Formula	Symmetry	System	Theory	Remark	Atomic volume [Å3/atom]	expt.
CdB2C8N8	P-3m1	-	rev-vdW-DF2	-	16	-
B20 MnSi	P213	-	MACE-MPA-0 (machine-learned potential)	-	12	volume = 11.82 Å³/atom (diffraction)
Zr5MoSi4	P4/m	-	PBEsol	-	17	-
TlMgInI2Br4	C2	-	LDA	doubtful: it relaxed to a cell whose proportions differ from the given one's by over 8%	32	-
C12H11NO2S2	P-1, #2	-	r2SCAN+rVV10	-	10	-
Mg2AgAlSe4	I-42m, #121	under biaxial strain of +0.8% in the (001) plane	LDA	-	24	-
GeSbTe3	P21/m, #11	-	r2SCAN+rVV10	-	30	-
TaPd6In	P4/mmm, #123	-	r2SCAN	-	16	-